an estimate of Ce³⁺'s light (r2SCAN+U ΔSCF and a learned potential's force constants) gives Y₆Al₂SiS₁₄ (P3) a predicted Stokes shift ΔS of the Ce³⁺ activator of 0.26 eV and a predicted full width at half maximum of each of the two Ce³⁺ emission sub-bands at 300 K of 199 meV.

an estimate of Ce³⁺'s light (PBEsol ΔSCF and a learned potential's force constants) predicts that La₄Al₆O₁₅ (C2/c) has a predicted Stokes shift ΔS of the Ce³⁺ activator of 0.31 eV and a predicted full width at half maximum of each of the two Ce³⁺ emission sub-bands at 300 K of 227 meV.